DFT results

ZrAuAl (P-62m) was studied in DFT-r2SCAN, where its field gradient Vzz (Zr) equals -7.48 ×10²¹ V/m², its field gradient's asymmetry (Zr) equals 0.98, its quadrupole coupling size (Zr) equals 31.8 MHz, its highest NQR line (Zr) equals 8.45 MHz, its field gradient Vzz (Al) equals -0.91 ×10²¹ V/m² and its field gradient's asymmetry (Al) equals 0.41. CaMg2Bi2 (P-3m1) was studied in r2SCAN+rVV10, where its bulk modulus equals 40 GPa. Measurements on it find a bulk modulus of 36 GPa (resonant ultrasound spectroscopy). Mg3Rh5Si2 (P4/mbm) was studied in DFT-r2SCAN, where its plasma frequency equals 3.13 eV, its rms Fermi velocity equals 4.17 ×10⁵ m/s, its resistivity times mean free path equals 23.7 ×10⁻¹⁶ Ω m², its lowest plasma frequency equals 2.48 eV, its highest plasma frequency equals 4.13 eV and its resistivity times mean free path along best axis equals 13.7 ×10⁻¹⁶ Ω m². Within r2SCAN+rVV10, Cs6CaS4 (P6_3mc) (300 K) is found to have a median free path (heat carriers) of 28 nm, a median speed (heat carriers) of 1.3 km/s and a median lifetime (heat carriers) of 15 ps. Within r2SCAN+U and HSE06, gillespite (BaFeSi4O10) is found to have a static permittivity of 6.6. In2AlAs2Bi (Imm2) was studied in DFT-PBEsol, where its volume equals 29.3 Å³/atom. Within DFT-PBEsol, YCd2BiO6 (R3) (remark: without LO-TO splitting) is found to have a top optical phonon of 616 cm-1. Within DFT-r2SCAN, SrLaPd2 (Amm2) is found to have a mean interband ε2 from 800 to 2500 nm of 19. Within DFT-r2SCAN, Y4RhIn3 (P4/mmm) is found to have an interband ε2 (0.5 eV) of 54, an interband ε2 (0.75 eV) of 39, an interband ε2 (1 eV) of 29, an interband ε2 (1.25 eV) of 27, an interband ε2 (1.5 eV) of 19 and an interband ε2 (2 eV) of 16. Within DFT-r2SCAN, Sc6WO12 (R-3) is found to have an energy above hull of 0.0 meV/atom, a cohesive energy of 7.05 eV/atom, a density of 4.98 g/cm³ and a formation energy with spin-orbit coupling of -3.557 eV/atom. Experimentally, Sc6WO12 (R-3) has a formation enthalpy of -6577.2 kJ/mol. the cubic CaSe(100)/cubic BaZrO3(100) heterojunction was studied in r2SCAN+rVV10 with HSE06 band edges, where its valence offset (film less substrate) equals 2.29 eV and its conduction offset (film less substrate) equals 0.46 eV. NaAg2CrBr6 (R3) was studied in r2SCAN+U+rVV10, where its electron density of states mass equals 5.7 m_e, its effective density of conduction states at 300 K equals 3.4e+20 per cm³, its distance to the next conduction band of its spin equals 0.05 eV, its distance to the conduction bottom of the other spin equals 1.51 eV, its hole mass equals 3.9 m_e and its hole density of states mass equals 9.7 m_e.